First-principles data

Task: estimate the rev-vdW-DF2 result for a neutral Se vacancy (site 7 of 10) in Nb3Se5 [P1] (48-atom cell, Nb-rich) (remark: doubtful: it includes the strain energy of another functional's geometry).
Answer: defect formation energy 1.7 eV

Task: estimate the r²SCAN+rVV10 result for Br6HgRb2Sn [R-3, No. 148].
Answer: calculated least direct gap with spin-orbit coupling 1.36 eV

Task: estimate the r²SCAN+rVV10 result for a matlockite-type PbBrF(001)/tetragonal LaOBr(001) stack.
Answer: work of separation 0.443 J/m², shortest distance across 3.41 Å and interface dipole 0.0212 eV

Task: estimate the r²SCAN+rVV10 result for PtSTe [P3m1, No. 156].
Answer: elastic constant (C11) 188 GPa, elastic constant (C12) 61.9 GPa, elastic constant (C13) 38.9 GPa, elastic constant (C33) 51.1 GPa, elastic constant (C44) 41.0 GPa and elastic constant (C14) -24.7 GPa

Q: What does PET-OMAD-S (machine-learned potential) give for Bi5Cu4Y2 [I4/mmm, No. 139]?
A: The volume is 22 Å³ per atom.

Q: What does HSE06 hybrid DFT give for HfO4Sn [Cmmm, No. 65]?
A: The calculated band gap is 4.2 eV.

Q: What does r²SCAN+rVV10 give for C2CuN2S2 [P-1, No. 2]?
A: The isochoric specific heat at 298 K is 0.716 J/(g K).

Task: estimate the r2SCAN meta-GGA result for Ce3WN6 [Cmc21].
Answer: mean Bader basin volume (Ce) 16.6 Å³, mean Bader basin volume (W) 12.6 Å³ and mean Bader basin volume (N) 14.6 Å³

Task: estimate the DFT (PBEsol) result for AlBe2CuS4 [I-42m, No. 121].
Answer: static permittivity 8

Task: estimate the r2SCAN meta-GGA result for YMg5Ir2 [Immm].
Answer: absorption of a small sphere in water (400 to 700 nm) 20 μm²/μm³ and absorption of a small sphere in water (700 to 1350 nm) 4.5 μm²/μm³

Q: What does r2SCAN meta-GGA give for Rb2Sr2(CO3)3 [I213]?
A: The powder d is 0.17 pm/V, the largest d with pump and harmonic polarised alike is 0.23 pm/V, the refractive index is 1.588 and the Miller ratio is 0.049 pm/V.

Task: estimate the DFT-LDA result for MoP [P-6m2].
Answer: lowest optical phonon at the zone centre (negative if imaginary) 418.4 cm⁻¹

Q: What does r²SCAN with hybrid band edges give for amorphous Ti0.7Ta0.3O2.15 on 4H-SiC (remark: a learned potential made the glass)?
A: The hole barrier is 2.008 eV.

Task: estimate the HSE06 hybrid DFT result for AuGaS2 [R-3m, No. 166].
Answer: calculated least direct gap 2.44 eV, calculated band gap with spin-orbit coupling 1.47 eV and calculated least direct gap with spin-orbit coupling 2.25 eV

Task: estimate the r2SCAN meta-GGA result for K3Li2PdF9 [P-3m1].
Answer: hole mass (in the ab plane) 3.4 m_e

Experimentally, Ru (P63/mmc) has a volume of 13.57 Å³/atom (diffraction).
Q: What does GFN1-xTB (tight binding) give for body-centered cubic Ru?
A: The volume is 15 Å³ per atom.

Task: estimate the r2SCAN meta-GGA result for Ag2SiO3 [P212121] (at 300 K).
Answer: lattice thermal conductivity 1.5 W/(m K), isotopically pure lattice thermal conductivity 1.5 W/(m K), lattice thermal conductivity in 100 nm grains 1.3 W/(m K), lattice thermal diffusivity 0.64 mm²/s, isochoric heat capacity 2.32 MJ/(m³ K) and heat capacity weighted anharmonic linewidth percent of frequency 4.4

Task: estimate the r2SCAN meta-GGA result for Ir2MoRh [Amm2, No. 38].
Answer: unscreened plasma energy of free electrons 4.95 eV, least unscreened plasma energy over polarisations 4.71 eV, sunlight absorbed by an opaque piece 35 %, daylight through a 10 nm film 8 %, width of hyperbolic range 0.00 eV and mean interband ε2 from 800 to 2500 nm 52

Q: What does r²SCAN+rVV10 give for La2Te3Y [Immm, No. 71]?
A: The states at Fermi level with spin-orbit coupling is 0.64 per eV per atom.

Q: What does r²SCAN+rVV10 give for Ca3Y3MgTe8 [R-3m] (remark: metallic, and in good metals electrons carry most of the heat)?
A: The bulk over shear modulus is 1.64, the longitudinal sound speed is 4.08 km/s, the transverse sound speed is 2.37 km/s, the mean sound speed is 2.63 km/s, the Debye temperature is 247 K and the minimum lattice thermal conductivity is 0.49 W/(m K).

Task: estimate the r2SCAN meta-GGA result for BRuV [P-62m, No. 189].
Answer: elastic constant (C11) 516 GPa, elastic constant (C12) 199 GPa, elastic constant (C13) 187 GPa, elastic constant (C33) 481 GPa and elastic constant (C44) 198 GPa

Q: What does r2SCAN meta-GGA give for Ca2RhPt4Ge3 [P-4m2]?
A: The mean Bader basin volume (Ca) is 13.0 Å³, the mean Bader basin volume (Rh) is 18.2 Å³, the mean Bader basin volume (Pt) is 22.7 Å³ and the mean Bader basin volume (Ge) is 15.9 Å³.

Q: What does r2SCAN meta-GGA give for Mg2Pt13Ag5 [R3m]?
A: The energy of formation is -0.3 eV per atom.

Task: estimate the r²SCAN+rVV10 result for Ba2MnPt3Sb4 [P-4m2, No. 115].
Answer: field gradient Vzz (Ba) 2.52 ×10²¹ V/m², field gradient's asymmetry (Ba) 0.98, quadrupole coupling size (Ba) 14.4 MHz, highest NQR line (Ba) 8.27 MHz and field gradient's asymmetry (Mn) 0.00